Compound; Space group; Case; Theory; Remark; Result; experiment
Mn5Ga6; C2/m, no. 12; -; DFT-r2SCAN; -; "modulus of elasticity in shear 47.8 GPa; E 120 GPa; Poisson ratio 0.26; mass density 6.96 g cm⁻³; modulus of hydrostatic compression 81.4 GPa; elastic anisotropy (universal index) 1.6"; -
Tl2Mn(H2P2O7)2·2H2O; P-1, no. 2; -; r2SCAN+U; -; "energy above the convex hull 0.0 meV per atom; mass density 3.72 g cm⁻³; heat of formation with spin-orbit effects included -1.815 eV/atom"; -
emplectite (BiCuS2); -; -; r2SCAN+rVV10; -; V/N 21.6 A^3/atom; volume = 21.85 Å³/atom (diffraction)
Ge5Si; Pbam, no. 55; pair: Ge Si; PET-MAD, in a cluster expansion on structures that the potential relaxed and DFT didn't; not scaled to DFT; "antisite fraction at 1000 K (MLIP cluster expansion scaled to DFT) 81.3 %; DFT-scaled ordering energy (ML potential cluster expansion) 2 meV per atom"; -